At the SevenNet-l3i5 (machine-learned potential) level, MnFeNi₆ (P4/mmm) shows a GH of 77.85 GPa, a VRH-averaged elastic modulus E of 203.7 GPa, an elastic modulus C11 of 312.4 GPa, an elastic modulus C12 of 79.26 GPa, an elastic modulus C13 of 145.5 GPa and an elastic modulus C33 of 228.9 GPa. At the phonons alone in r2SCAN, at 300 K level, Pd₂PtTl₃ (Cccm) shows an electron MFP at 300 K from r²SCAN of 8.5 nm. At the PBE+D3(BJ) level, a free-standing 2D crystal of MoSTe (P3̄m1) (5 layers) shows an energy of cleavage of 0.60 J m⁻². At the GFN1-xTB (tight binding) level, ordered Ge₀.₅Si₀.₅C (R3m) (+2.4% biaxial strain in the (0001) plane) shows a hole effective mass (harmonic mean over directions) of 0.439 m_0, a strain-induced change in total energy of 16.97 meV per atom and an average in-plane stress (tensile positive) of 8.898 GPa. According to r²SCAN, La₃Fe₅O₁₂ (R3) has a net magnetization of 0.25 μ_B/atom. At the r2SCAN level, MoTe2, doped with 10^20.7 cm⁻³ Nb, grown at 800 °C with anion share 0.3 and 10^0 bar of hydrogen, annealed at 425 °C shows a log₁₀ of the valence-band hole concentration in cm⁻³ of 20.70, an acceptor ionization energy of 0.0649 eV, a log₁₀ solid solubility (cm⁻³) of 21.10 and a μ − μ_sat of -0.180 eV. At the PET-OMat-S (machine-learned potential) level, zinc-blende BeSe (F4̄3m) (at 6 GPa) shows a cell volume per atom of 16.2 A^3/atom. At the r²SCAN level, CrMo₃C₂N₂ (P6̄m2) (remark: doubtful: it includes the strain energy of another functional's geometry) shows an E_form of -0.27 eV atom⁻¹. According to r2SCAN+U+rVV10, Fe(OH)2 (P21) has a largest atomic magnetic moment of 3.40 μ_B, a net magnetization of 0.00 T and an energy of the lowest non-ferromagnetic order relative to the ferromagnetic state of -13 meV per magnetic atom. Experimentally, Fe(OH)2 (P-3m1) has an ordered moment of 3.5 μB (for Fe, 10 K, neutron powder diffraction). At the GGA-PBEsol level, In₂GaN₃ (P3̄m1) (+1% biaxial strain in the (0001) plane) shows a B0 of 179 GPa. At the LDA+SOC level, ordered Ta₀.₇₅Nb₀.₂₅C (P4/mmm) (remark: doubtful: it includes the strain energy of another functional's geometry) shows an E_form of -0.63 eV atom⁻¹. According to r²SCAN, Sr₄InGe₃ (Pmm2) has an E_form of -0.69 eV atom⁻¹. According to optB88-vdW, HfSiC₂ (P3m1) (-1.6% biaxial strain in the (0001) plane) has an electron band mass of 0.39 m_0. At the r2SCAN+U level, MgAlCrO₄ (P4₁22) shows a mass per unit volume of 4.08 g/cm3 and a decomposition energy ΔEd (compound minus competing phases) of 28 meV per atom. At the phonons alone in r2SCAN, at 300 K level, CaRuGe (P4/nmm) shows a 300 K mean free path of conduction electrons of 8.2 nm. At the r²SCAN level, Eu₂BeZnSi₂ (P6̄m2) shows a mass per unit volume of 5.75 g/cm3, a decomposition energy ΔEd (compound minus competing phases) of 27 meV per atom, an E_coh of 3.67 eV atom⁻¹ and a DOS at the Fermi level of 0.78 per eV per atom. According to PET-OMAD-S (machine-learned potential), BeHgS₂ (P4̄m2) has a GH of 31.12 GPa, a VRH-averaged elastic modulus E of 81.93 GPa, an elastic modulus C11 of 116.8 GPa, an elastic modulus C12 of 37.07 GPa, an elastic modulus C13 of 62.74 GPa and an elastic modulus C33 of 114.2 GPa. At the r²SCAN level, B1 HfC (at 16 GPa) shows a cell volume per atom of 11.8 A^3/atom. At the r2SCAN+rVV10 level, CeThN₃H (P3m1) shows a cell volume per atom of 13.6 A^3/atom. At the r²SCAN level, CdAlInTe₄ (I4̄) shows a calculated bandgap energy of 1.67 eV. At the r²SCAN level, CaAgCd (Pnma) shows a solar absorption efficiency of a flat surface of 27 %, a −ε1/ε2 at 350 nm of 0.76, a reflectivity R(λ = 350 nm) of 51 %, a daylight transmittance at a film thickness of 10 nm of 32 % and a reflectance difference between polarizations at 350 nm of 11 points. According to HSE (25% exact exchange in Si, 33% in Ge) defect energies in mass action, Ga-doped SiGe (35% Ge, [Ga] = 10^19.4 cm⁻³) grown at 400 °C (remark: in holes, at the solubility limit) has a base-10 logarithm of the doping limit per cm³ of 18.48. At the GGA-PBEsol level, calcite-type InBO₃ shows an elastic modulus C13 of 115.1 GPa, an elastic modulus C33 of 188.9 GPa, an elastic modulus C44 of 67.86 GPa, a Poisson's ratio (Hill) of 0.311, a polycrystalline longitudinal elastic wave velocity vl of 6.930 km/s and a polycrystalline transverse sound velocity of 3.627 km/s. According to HSE, cubic Na₂WO₄ has a calculated bandgap energy of 6.82 eV.